First-principles data

formula & symmetry & case & measured & functional & remark & calculated band gap [eV] \\
\hline
LiBiO2 & No. 72 & - & - & HSE06 & - & 3.13 \\
BeCuP & No. 166 & - & - & HSE06 & - & 1.45 \\
CrAl4 & No. 87 & - & - & BLYP & - & 0.00 \\
NaLaZr2O6 & R3 & -2.25% uniaxial strain along [1-100] & - & HSE06 & - & 5.52 \\
AgGaSnTe4 & No. 82 & - & - & HSE06 & - & 1.20 \\
tetragonal YOF & No. 129 & +3% [110]/[001] shear strain & unstrained YOF (R-3m): band gap 7.2 eV (powder) & HSE06 & - & 6.63 \\
BaCu4Se3 & No. 63 & - & - & optPBE-vdW & - & 0.00 \\
PbAl2S4 & No. 66 & - & - & an optimally tuned hybrid with spin-orbit coupling & - & 3.33 \\
ScNi12B6 & No. 36 & - & - & PBEsol & - & 0.00 \\
YAmV2O8 & No. 119 & - & - & r2SCAN & - & 0.67 \\
MoWSe3Te & No. 156 & - & - & HSE06+D3(BJ) & - & 0.98 \\
SrRhZnGa & No. 160 & - & - & r2SCAN & - & 0.00 \\
Mn3OF8 & No. 2 & - & - & HSE06 & - & 1.96 \\
C8H16BaN4O9S2 & No. 2 & - & - & HSE06 & - & 3.96 \\
Rb3Pm2TmTe6 & C2/m & - & - & HSE06 & 4f levels left out & 1.92 \\
(010)-oriented Sc3Rh surface & No. 62 & 4.2 Å thick film & bulk Sc3Rh (phase not stated): band gap 0 eV (a metal, no gap) & HSE06 & - & 0.00 \\